r2SCAN meta-GGA run on La3Ag4In2 (No. 12) finished: elastic modulus c46 = -9.1 GPa
r2SCAN+rVV10 run on TiSe2 (P-3c1) finished: ρλ along the worst axis = 789 ×10⁻¹⁶ Ω m²
r2SCAN meta-GGA run on LaMg15 (No. 187) finished: heat of formation = 0.02 eV per atom
r2SCAN meta-GGA run on Sc3WFe8 (No. 160) finished: magnetization M = 1.23 μB per atom
a dielectric-dependent hybrid with spin–orbit coupling run on BiInO3/BaTiO3 heterojunction on BaTiO3(001) (remark: this method failed a lab check: barrier for electrons) finished: CBO (BaTiO3 − BiInO3) = -1.049 eV
PET-OMAD-S (machine-learned potential) run on WTi3C4 (No. 187) finished: volume per atom = 10.4 Å^3/atom
r2SCAN meta-GGA run on CaC2-type YC2 finished: interband ε_2 at 3 eV = 0.11, interband ε_2 at 5 eV = 2.5
SevenNet-0 (machine-learned potential) run on BaCa2InO4F (No. 140) finished: frequency of the lowest Γ-point optical mode (negative values denote imaginary frequencies) = 50.54 1/cm
r2SCAN+rVV10 run on GeS (No. 156) finished: electron effective mass m_n* (density of states) = 0.75 mₑ, effective conduction band density of states (300 K) = 1.6e+19 cm⁻³, energy offset of the second conduction band from the first = 2.76 eV, m_h* = 0.56 mₑ, m*_DOS,h = 1.7 mₑ, effective density of states in the valence band at 300 K = 5.5e+19 cm⁻³; vs experiment: GeS (orthorhombic layered, Pnma): hole mass 1.59 m_e (along b, 77 K, ARPES)
r2SCAN meta-GGA run on Mg3Ir (P63/mmc) (remark: has imaginary modes) finished: most imaginary phonon frequency = -61 1/cm, largest phonon frequency in the Brillouin zone = 357 1/cm
r2SCAN meta-GGA run on CaNiCu (Imma) finished: electric field gradient V_zz at Ca = -0.16 ×10²¹ V/m², EFG asymmetry (Ca) = 0.82, abs(C_Q) for Ca = 0.160 MHz, maximum calcium nuclear quadrupole resonance (NQR) frequency = 0.032 MHz, electric field gradient V_zz at Ni = -3.27 ×10²¹ V/m², EFG asymmetry (Ni) = 0.23
r2SCAN meta-GGA run on AgCrTiS4 (P2/m) finished: spin-wave bandwidth = 21 meV, minimum magnon velocity v_min = 1.7 km/s